Calculated properties

[r2SCAN meta-GGA] Ca2SiO4 in C2/c: gap slope with pressure = 117 meV/GPa, calculated gap slope with log volume = -8.27 eV, calculated least direct gap slope with log volume = -8.27 eV, hydrostatic bulk modulus = 71.0 GPa [experiment: Ca2SiO4 (P21/c): bulk modulus 103 GPa (powder)]
[r2SCAN+rVV10] LiY(BH4)4 in P-42m: gap slope with pressure = -131 meV/GPa, calculated gap slope with log volume = 1.45 eV, calculated least direct gap slope with log volume = 1.47 eV, hydrostatic bulk modulus = 11.1 GPa
[r2SCAN meta-GGA] Au2O3 in Fdd2: gap slope with pressure = 13.4 meV/GPa, calculated gap slope with log volume = -1.24 eV, calculated least direct gap slope with log volume = -1.94 eV, hydrostatic bulk modulus = 92.7 GPa
[r2SCAN+rVV10] Ba2Cd2As3 in C2/m: gap slope with pressure = 19.8 meV/GPa, calculated gap slope with log volume = -0.95 eV, calculated least direct gap slope with log volume = -1.00 eV, hydrostatic bulk modulus = 48.0 GPa